Calculated properties

| Crystal | Symmetry | System | Functional | Remark | Result | experiment |
|---|---|---|---|---|---|---|
| rhombohedral antimony | - | -1% biaxial strain parallel to (10-10) | DFT (PBEsol) | doubtful | density of electronic states g(E) within roughly 0.2 eV on either side of the Fermi level 0.091 states/eV per atom; Drude ħω_p (rms average over x, y and z) 2.619 eV; direction-averaged ρλ 73.77 10⁻¹⁶ Ω m² | - |
| TiRuAl2 | F-43m | - | r2SCAN meta-GGA | - | softest optical mode frequency at q = 0 (negative if unstable) 192.0 cm⁻¹ | - |
| InAlF4 | I4/mcm | - | r2SCAN meta-GGA | - | density 4.41 g cm⁻³; ΔE vs. competing phases 39 meV/atom; crystal binding energy relative to isolated atoms 4.75 eV/atom | - |
| BaHgIn | Imm2 | - | r2SCAN meta-GGA | - | heat of formation -0.63 eV/atom | - |
| RhSn | P213 | - | r2SCAN meta-GGA | - | density 10.75 g cm⁻³; ΔE vs. competing phases 27 meV/atom; crystal binding energy relative to isolated atoms 4.81 eV/atom; density of states at the Fermi level 0.22 per eV per atom | - |
| Cs2Ag3TeBr3 | P2_1 | temperature: 800 | PET-MAD corrected by r2SCAN+rVV10, by classical dynamics | - | linear thermal expansivity α averaged over 300–800 K in molecular dynamics with a DFT-corrected ML force field 48.3 ×10⁻⁶ K⁻¹ | - |
| SrPb3Ti4O12 | I4mm | temperature: 300, bands: hse06, carriers: holes, doping: 19 | r2SCAN's bands fitted to HSE06's (with spin-orbit coupling) | - | energy gap E_g of the band structure used, at the HSE06+SOC level 3.17 eV | - |
| SnGeSe2 | P21/m | sheet, 3 layers | SCAN | doubtful | surface electron affinity 3.52 eV | - |
| YbCu4Cd | F-43m | - | anisotropic Eliashberg theory in PBEsol | - | anisotropic Eliashberg T_c 0.0 K | - |
| NaMn2CrO6 | C2/c | - | r2SCAN+U | the magnetic order is undecided | magnetic moment per atom 0.90 μB/atom | - |
| Na2LiCo3O6 | C2/m | - | DFT (PBE) | doubtful | static k value 19.6 | - |
| hexagonal diamond silicon | P6_3/mmc | at 2 GPa | SCC-DFTB (tight binding) | - | volume 20.0 Å³ per atom | Si (Fd-3m) at ambient pressure: volume 20.02 Å³/atom (300 K, diffraction) |